DFT results

Task: estimate the DFT-HSE06 result for BP (Fmm2).
Answer: computed energy band gap 0.58 eV
In the lab, BP (F-43m) shows a band gap of 2.0 eV (300 K).

Task: estimate the DFT-r2SCAN result for RhCu<sub>3</sub> (Cmmm).
Answer: density of electronic states at ε<sub>F</sub> 0.67 per eV per atom

Q: What does DFT-r2SCAN give for LaZrPd<sub>4</sub>Al<sub>2</sub> (P-6m2)?
A: The bulk modulus B<sub>0</sub> is 116 GPa.

Q: What does DFT-r2SCAN give for Mg<sub>2</sub>ZrIr<sub>2</sub> (Cmmm)?
A: The ratio of absorption cross-section to particle volume for a small sphere suspended in water at wavelengths of 400 to 700 nm is 18 μm²/μm³ and the ratio of absorption cross-section to particle volume for a small sphere suspended in water at wavelengths of 700 to 1350 nm is 3.7 μm²/μm³.

Q: What does r2SCAN+rVV10 give for Ba<sub>4</sub>In<sub>2</sub>Te<sub>2</sub>Se<sub>5</sub> (P4/mbm)?
A: The average Bader volume of Ba is 27.6 Å3, the average Bader volume of In is 20.8 Å3, the average Bader volume of Te is 45.6 Å3 and the average Bader volume of Se is 35.3 Å3.

Task: estimate the DFT-PBEsol result for MgZnRb2F6 (Fm-3m) (remark: doubtful).
Answer: hole effective mass (harmonic mean over directions) 4.920 m₀

Q: What does DFT-HSE06 give for Ptᵢ in amorphous indium-gallium-zinc-oxygen (14.3 at.% In, 14.3 at.% Ga, 14.3 at.% Zn and 57.1 at.% O) (remark: this method failed its lab check; a learned potential made the glass; often metastable)?
A: The standard deviation over sites of the +2/+1 transition level above the valence band edge is 0.39 eV.

Q: What does DFT-r2SCAN give for Al<sub>2</sub>O<sub>3</sub> (C2/m)?
A: The electron m* (∥ b) is 0.42 m₀, the electron m* at 21° relative to [10−1] is 0.43 m₀ and the electron m* at 3° relative to [101] is 0.46 m₀.